DFT results

Crystal, Symmetry, Case, Functional, Result, experiment
ZnAs, "Pbca, orthorhombic", -1.6% uniaxial strain along [010], GGA-PBEsol, lowest optical phonon frequency at Γ (imaginary shown as negative) 49.09 cm⁻¹; mean κ_lat (T = 300 K) 2.782 W/(m K); Tr(κ_L)/3 at 300 K with zero isotopic mass variance 2.793 W/(m K), "unstrained ZnAs (Pbca): thermal conductivity = 2 W/(m K) (295 K, total conductivity measured at 2-400 K)"
LaVO4, P4/nbm, -, r²SCAN, "electron effective mass for density of states calculations 1.3 m_e; CB effective density of states at 300 K 3.8e+19 cm⁻³; energy separation between the two lowest conduction bands 0.09 eV; hole eff. mass 2.9 m_e; m*_DOS,h 9.1 m_e; valence band effective density of states N_v at 300 K 6.9e+20 cm⁻³", -
Ca2Ir, "I4/mcm, tetragonal", -, r²SCAN, DOS at the Fermi level 0.53 per eV per atom, -
Ca2PdV2O8, P21/c, -, the Bethe-Salpeter equation (on r²SCAN's bands), E_b^BSE (lowest singlet exciton) 1.764 eV; exciton singlet–triplet splitting 458.0 meV; splitting between the lowest singlet and the first non-dark singlet 1037 meV; splitting between the lowest singlet and the lowest bright exciton 1038 meV, -